1. SrNiOS (P4/nmm): DFT (r2SCAN) mh* (ab plane) 0.86 m_0, hole effective mass along c 27 m_0
2. Ta₃Nb₈Pt₂ (P1̄): DFT (r2SCAN) density of states at the Fermi level 0.78 per eV per atom
3. Sn₂Sb₂Te₅ (P3̄m1), hole transport: r2SCAN with spin–orbit coupling (remark: The undoped crystal's own electrons and holes change the coefficient by 10 μV/K or more up to 10¹⁹ per cm³ at 300 K, up to 10²⁰ at 600 K and up to 10²⁰ at 900 K, and the second set's often at heavier doping and lower temperature too. Those values hang on the overlap, and on giving electrons and holes the same relaxation time. r2SCAN can close a real gap) Seebeck coefficient at 900 K and a carrier concentration of 1e+18 cm⁻³ 56 uV/K, Seebeck coefficient at 900 K and a carrier concentration of 1e+19 cm⁻³ 59 uV/K, Seebeck coefficient at 900 K and a carrier concentration of 1e+20 cm⁻³ 79 uV/K, Seebeck coefficient at 900 K and a carrier concentration of 1e+21 cm⁻³ 47 uV/K
4. monoclinic ScAl₃N₄ (010) [wurtzite (11-20)]/rhombohedral CaPdF₆ (011̄2) interface: r2SCAN+rVV10 with HSE06 band edges valence band lineup (ScAl₃N₄ measured from CaPdF₆) 2.21 eV, conduction band lineup (ScAl₃N₄ measured from CaPdF₆) 2.82 eV
5. CaZnSi₂O₆ clinopyroxene, La at the Ca position, at the allowed chemical potentials that minimize its formation energy: r2SCAN with HSE06 band edges (remark: further charges may be stable) formation energy (EF = Eg/2) 0.22 eV
6. Mg₃Y₄Co₂ (P2/m), +0.75% axial strain in the [100] direction: DFT (r2SCAN) N(E) within ~0.2 eV of EF 0.780 states/eV per atom, strain energy per atom 0.106 meV per atom, uniaxial stress (tension positive) 0.253 GPa
7. Sr₂InBi₄ (P4̄m2): r2SCAN+rVV10 density of states at the Fermi level 0.62 per eV per atom
8. clinopyroxene MgGeO₃: DFT (PBEsol) average volume per atom 10.9 Å^3/atom [experiment: volume = 10.88 Å³/atom (293 K, diffraction)]
9. Sc₅Hf₃C₈ (R3̄m): hybrid DFT (HSE06) computed E_gap 0.00 eV
10. Mo₂Ga₂C (P6₃/mmc), +1.6% axial strain in the [0001] direction: hybrid DFT (HSE06) N(E) within ~0.2 eV of EF 0.258 states/eV per atom
11. Hf₄ZnSnC₂ (P6̄m2): hybrid DFT (HSE06) computed E_gap 0.00 eV
12. bismuthinite (Bi₂S₃) (Pnma): revPBE (remark: it relaxed far from the starting structure; of the electrons alone, at long wavelengths) optical refractive index 2.67, n_max − n_min 1.26
13. ilmenite-type CaSnO₃, T = 300 K: DFT (r2SCAN) median mean free path of heat-carrying phonons 73 nm, median velocity of the phonons responsible for heat conduction 3.3 km/s, median relaxation time of heat-carrying phonons 19 ps
14. GaVO₃ (Cmcm): r2SCAN+U average volume per atom 10.1 Å^3/atom
15. Ba₃NpS₆ (R3̄c): r2SCAN+rVV10 mean Bader basin volume V_Bader of Ba 27.1 Å3, mean Bader basin volume V_Bader of Np 16.9 Å3, mean Bader basin volume V_Bader of S 33.0 Å3
16. ordered PtSe₀.₅S₀.₅ (Fmmm), -2.25% strain along the [100] axis, no transverse cell relaxation: DFT (r2SCAN) strain energy per atom 6.194 meV per atom, uniaxial stress (tension positive) -4.452 GPa